Simulation summary

[r2SCAN] ScAgInSn (Pmmm): number of 3d electrons per scandium atom in filled states = 2.0, occupied Sc 3d band centre relative to EF = -1.85 eV, number of 4d electrons per silver atom in filled states = 9.8, occupied Ag 4d band centre relative to EF = -5.21 eV, number of 5s electrons per indium atom in filled states = 1.3, occupied In 5s band centre relative to EF = -5.84 eV
[r2SCAN] La2Ag3Ga4Al (P-4m2, #115): C11 = 137 GPa, C12 = 39.2 GPa, C13 = 69.2 GPa, C33 = 118 GPa, C44 = 44.7 GPa, C66 = 33.2 GPa
[r2SCAN] FeRhIr (P3m1, #156): CIE 1976 lightness = 87, color coordinate a* = 1, b* value = 1, chroma C* = 2
[r2SCAN] LaPdAg2 (Cmcm, #63): bulk modulus B0 = 87 GPa
[PBEsol] RhNi4 (I4/mmm, #139), (001) slab, 8.7 Å thick layer: net magnetization = 0.65 Bohr magnetons per atom
[r2SCAN] LiCuF2 (R-3m, #166): valence-band hole effective mass within the ab plane = 1.7 m_e, hole effective mass along [001] = 12 m_e
[r2SCAN+rVV10 with HSE06 band edges] TiSnO3 (P21/m, #11), hydrogen interstitial (H(i)), in the growth regime where the defect forms most readily (remark: further charges may be stable): formation energy at the VBM for charge state +1 = -0.47 eV, formation energy at the VBM for charge state 0 = 1.68 eV, formation energy at the VBM for charge state -1 = 3.88 eV
[r2SCAN] LiRuIn2 (Fm-3m, #225): dominant Raman mode frequency = 146 cm-1
[r2SCAN] ordered Sr1.5Ca1.5Zn2 (Amm2, #38): plasma frequency ωp = 3.21 eV, RMS Fermi velocity = 3.76 ×10⁵ m/s, ρ·λ = 19.3 ×10⁻¹⁶ Ω m², minimum plasma frequency = 3.04 eV, largest principal plasma frequency = 3.52 eV, electrical resistivity times electron mean free path (ρ·λ) for transport along the best axis = 16.8 ×10⁻¹⁶ Ω m²
[HSE06] Sc2TeO6 (P321): calculated min. direct gap = 5.07 eV
[r2SCAN+rVV10] CsBr4 (P21/c): formation energy relative to the convex hull = 0.0 meV per atom, cohesive energy per atom = 2.24 eV per atom, calculated density = 4.17 g/cc
[r2SCAN+rVV10] CsCdPdBr6 (C2, #5): formation energy relative to the convex hull = 95 meV per atom, cohesive energy per atom = 2.63 eV per atom, calculated density = 4.21 g/cc
[r2SCAN+rVV10] lead (111)–monolayer lead iodide interface: unrelaxed W_sep = 0.251 J m⁻², interface distance d = 3.62 Å, work function Φ of the contact = 3.81 eV, vacuum level change (sheet-covered minus bare surface) = 0.0443 eV
[r2SCAN+rVV10] ordered Ga0.25Al0.75As (P-43m, #215): ΔHf = -0.56 eV per atom
[r2SCAN] La4O4Se2S (Amm2, #38): bulk modulus B0 = 83 GPa
[HSE06] tolbachite (cupric chloride): size of the largest magnetic moment inside any copper atomic sphere = 0.65 μ_B, size of the largest magnetic moment inside any chlorine atomic sphere = 0.14 μ_B; vs measured: ordered moment = 0.5 μB (for Cu, at 2 K, by neutron diffraction, on a powder)